First-principles data

1. Pd3In2S2 (R-3m, no. 166): r²SCAN formation energy -0.5 eV per atom
2. C8H15B9O2Ru (P21): r2SCAN+rVV10 mean Bader basin volume (Ru) 13.8 Å³, mean Bader basin volume (H) 9.4 Å³, mean Bader basin volume (B) 6.0 Å³, mean Bader basin volume (C) 9.3 Å³, mean Bader basin volume (O) 19.1 Å³
3. TaCr2 (Fd-3m): HSE12s density of states within about 0.4 eV of the Fermi level 0.599 states/eV per atom
4. Hf6CO2 (P-31m, no. 162): r²SCAN computed band gap 0.0 eV
5. Cr2Ge (Pmmn, no. 59): r²SCAN volume 15 Å³ per atom
6. LaCoNiGa5 (Imm2, no. 44): SevenNet-l3i5 (machine-learned potential) volume 17 Å³ per atom
7. MnCu (Pmma, no. 51), SL with (m, n) = (2, 2): PBEsol mean distance from Cu to its 11 nearest neighbours 2.532 Å
8. Hf2N2S(0001)/rhombohedral MoS2(0001) interface: r2SCAN+rVV10 work of separation 0.37 J/m², shortest distance across 3.06 Å, interface dipole 0.09 eV
9. Na3RuBr7 (Cm, no. 8): r2SCAN+rVV10 nearest neighbours (Ru–Br) 2.47 Å, nearest neighbours (Na–Br) 2.73 Å
10. β-PrZnPO (R-3m, no. 166), positive charge carriers (holes): r2SCAN with spin–orbit coupling Seebeck coefficient at 300 K (doping 1e+18 per cm³) 508 μV/K, Seebeck coefficient at 300 K (doping 1e+19 per cm³) 316 μV/K, Seebeck coefficient at 300 K (doping 1e+20 per cm³) 145 μV/K, Seebeck coefficient at 300 K (doping 1e+21 per cm³) 23 μV/K
11. hexagonal perovskite BaNiO3: r2SCAN+U+rVV10 magnetic moment 0.0 μB per atom
12. amorphous Zr50Bi37Ti13 oxide: r2SCAN+rVV10 (remark: a learned potential made the glass) Cahill-Pohl minimum thermal conductivity at 300 K 0.77 W/(m K), Cahill-Pohl minimum thermal conductivity at high temperature 0.83 W/(m K), longitudinal speed of sound 4.24 km/s, transverse speed of sound 2.27 km/s
13. Na3NbSe4 (P-43m, no. 215): HSE06 computed least direct gap 3.42 eV, computed band gap with spin-orbit coupling 3.21 eV
14. LaF3 (P63/mmc, no. 194), [0001] axis strained uniaxially by +1%: HSE06 computed band gap 9.6 eV; vs experimental value: unstrained LaF3 (P-3c1): optical gap 10.1 eV (295 K, synchrotron VUV absorption edge)
15. La4GaSbO (Cmcm, no. 63): r2SCAN+rVV10 states at the Fermi level per eV per atom of its element (La 5d) 0.81, states at the Fermi level per eV per atom of its element (La 4f) 0.10, states at the Fermi level per eV per atom of its element (Ga 4s) 0.018, states at the Fermi level per eV per atom of its element (Ga 4p) 0.58, states at the Fermi level per eV per atom of its element (Sb 5s) 0.005, states at the Fermi level per eV per atom of its element (Sb 5p) 0.079
16. CaIr3Si2 (Imma, no. 74): the RPA on formation and cohesion (on r2SCAN's orbitals) cohesive energy by the RPA 6.13 eV per atom, formation energy by the RPA -0.76 eV per atom
17. NbSbO4 (Pnna, no. 52): r²SCAN (remark: has imaginary modes) most imaginary phonon frequency -39 cm-1, highest phonon frequency 917 cm-1
18. AgNi3Fe2O4(BO3)2 (P2/m, no. 10): r2SCAN+U formation energy -1.6 eV per atom
19. CaCu2Al3 (P6/mmm, no. 191), H_i: r²SCAN binding energy of one added H atom -0.18 eV, volume that one added H atom takes up 0.5 Å³, change of the cell's net moment with one H atom added 0.00 μB
20. amorphous HfAl2O5, Cr on Al's site, mean over sites: HSE06 (remark: this method failed its lab check; a learned potential made the glass) effective correlation energy U (charge +1) 1.13 eV, effective correlation energy U (charge 0) 1.83 eV
21. Hg2Zn2S3Se (Cm, no. 8): PBEsol computed band gap 0.4 eV
22. SiO2 (C2221), +4.5% uniaxial strain along [001], other dimensions held: BKS (force field) energy relative to the unstrained cell 9.758 meV/atom, uniaxial stress, positive in tension 2.267 GPa
23. SrLa (P4/nmm), on the lattice of CaLa: WC (remark: doubtful) mean Fermi velocity 2.046 10⁵ m/s
24. ordered Ta0.375Nb0.625 (110) (P4/mmm, no. 123), 4.6-Å-thick slab: PBEsol surface energy 2.4 J/m²
25. NaZr2VF11 (C2/m): HSE06 sizes of the largest moments within atomic spheres (V) 2.28 μB
26. Ho2NiGe6 (Amm2, no. 38): r²SCAN states at the Fermi level per eV per atom of its element (Ho 5d) 0.28, states at the Fermi level per eV per atom of its element (Ni 3d) 0.22, states at the Fermi level per eV per atom of its element (Ge 4s) 0.024, states at the Fermi level per eV per atom of its element (Ge 4p) 0.15
27. TiNbTe4 (C2/m, no. 12): r2SCAN+rVV10 quadrupole coupling size (Nb) 54.9 MHz, highest NQR line (Nb) 9.13 MHz
28. Ba3SbO6 (R-3), neutral O interstitial, 30-atom cell, from the pure elements: PBEsol formation energy -0.1 eV
29. MnFeSiO4 (Pnma), at 600 K: r2SCAN+U lattice thermal conductivity (a) 1.4 W/(m K), lattice thermal conductivity (b) 2.7 W/(m K), lattice thermal conductivity (c) 2.6 W/(m K)
30. Ru4Ir4Co, (100) surface slab, roughly 8 angstroms thick, using the ordered phase's crystallographic axes, outermost iridium atoms replaced by rhodium: r²SCAN magnetic moment 0.3 μB per atom
31. SrZnCr2O8 (R-3, no. 148): r²SCAN elastic constant (C15) -3.2 GPa
32. Cs5Tl3Ni8Cr12O48 (P1, no. 1): r2SCAN+U (remark: the magnetic order is undecided) magnetic moment 0.1 μB per atom